Simulation summary

When Zr8NiCu3 [P4/mmm] is calculated with r2SCAN meta-GGA, the formation energy is -0.2 eV/atom.

We ran r2SCAN meta-GGA on Sr2Rh2CuGe3 [Amm2] and found that its formation energy is -0.7 eV/atom.

When orthorhombic LaFeO3 is calculated with r²SCAN0, the formation energy is -3.0 eV/atom. As measured, it has a formation enthalpy of -1374 kJ/mol, or -2.848 eV/atom (298 K).

When Mg2Sc6C [Fm-3m] is calculated with DFT-LDA, the formation energy is -0.2 eV/atom.